DFT results

D022 Al3V; RPBE (remark: doubtful); density of states within about 0.2 eV of the Fermi level 0.197 states/eV per atom
rhombohedral AlBP2 (#160), +1.6% strain along [0001], no Poisson relaxation; PET-MAD-S 1.6 (machine-learned potential); lowest optical phonon at the zone centre (negative if imaginary) 148.9 cm⁻¹
TlCrO2 (R-3m); r2SCAN; volume 13 Å³ per atom
A15 IrTi3; r2SCAN; spin polarisation of the current, negative for the minority spin 9 %; lowest plasma frequency of any direction 3.23 eV; highest plasma frequency of any direction 3.23 eV; resistivity times mean free path 13.0 10⁻¹⁶ Ω m²; resistivity times mean free path, along the best axis 13.0 10⁻¹⁶ Ω m²; resistivity times mean free path, along the worst axis 13.0 10⁻¹⁶ Ω m²
Y2BiPa3O12 (Cmmm); r2SCAN; electronic permittivity 5.47; lowest optical vibration at Γ 78 cm⁻¹; highest vibration at Γ, with the longitudinal shift 646 cm⁻¹
tetragonal WNa3O4Cl (#129); r2SCAN; net magnetic moment 0.0 μB per atom
tetragonal OsCsTeO6 (#91); r2SCAN+rVV10; density 6.89 g/cm³; cohesive energy 4.60 eV/atom
monoclinic LuLiBr2Cl2 (#13); r2SCAN+rVV10; density 4.43 g/cm³; energy above competing phases 26 meV/atom; cohesive energy 4.15 eV/atom
rorisite (CaFCl) (#129), biaxially strained by +2.4% in the (100) plane; PBE (remark: doubtful); hole mass (harmonic mean over directions) 5.861 m_e
CeNiN (P42/mmc); r2SCAN; largest atomic moment 0.71 μB; magnetisation 0.00 T; size of the spin polarisation at Fermi level 0.0 %; lead of parallel spins over the best other order -9 meV per magnetic atom
wurtzite ZnTe (P63mc); PBEsol (remark: without LO-TO splitting); highest zone-center phonon frequency 184 cm⁻¹ [experiment: ZnTe (zinc blende, F-43m): highest zone-centre phonon 177 cm⁻¹ (single crystal, 300 K, off-resonance Raman)]
3C-GaP, pressure: 0.5 GPa; PBE; hole mass (harmonic mean over directions) 0.216 m_e [experiment: GaP (sphalerite, F-43m) at ambient pressure: hole mass 0.67 m_e]
rhombohedral WY6O12 (#148); self-consistent phonons (a learned potential corrected by r2SCAN, on DFT's structure as the potential relaxed it when warm); volume at 300 K by SCPH in a potential corrected to r2SCAN 13.64 Å³ per atom; anharmonicity σ at 300 K by SCPH in a potential corrected to r2SCAN 0.22 [experiment: volume 13.48 Å³/atom (diffraction)]
LiSrBi2I (P4/nmm); r2SCAN, from the optical spectrum; plasma energy of the free electrons 6.05 eV
RuPtAgAl (F-43m); PBEsol; lattice constant a 6.158 Å; density 12.26 g/cm³; mean distance to the nearest neighbour 2.667 Å
TaCdPbBi (P4/nmm); r2SCAN; density 11.80 g/cm³; energy above competing phases 154 meV/atom; cohesive energy 3.38 eV/atom; states at Fermi level 0.46 per eV per atom
hexagonal AlTi (#187), 3/3 superlattice; PET-OMat-S (machine-learned potential); volume 17 Å³ per atom
hexagonal K3Ta3O12B2 (#189); r2SCAN+rVV10; net magnetic moment 0.0 μB per atom
rhombohedral CrAuS2 (#166); PBE; density 6.78 g/cm³; energy above competing phases -20 meV/atom; cohesive energy 3.85 eV/atom
monoclinic VMnCuO5 (#15); r2SCAN+U; formation energy -1.8 eV per atom
tetragonal Mo2CH (#141); isotropic Eliashberg theory in PBEsol; superconducting temperature by isotropic Eliashberg theory 10.7 K
CaSn3 (Pm-3m); PBEsol; logarithmic mean energy of the phonons that couple 9.7 meV; London penetration depth without defects 46 nm; coherence length without defects 8154 nm; product of λ and the phonons' mean square energy 51 meV²
hexagonal Mo2TaCN2 (#187); PBEsol; density of states within about 0.2 eV of the Fermi level 0.303 states/eV per atom; shear modulus (Hill average) 245.9 GPa; Young's modulus (Hill average) 604.5 GPa; elastic constant C11 682.7 GPa; elastic constant C12 195.8 GPa; elastic constant C13 187.3 GPa
hexagonal V7B10P2 (#187); PBE; net magnetic moment 0.0 μB per atom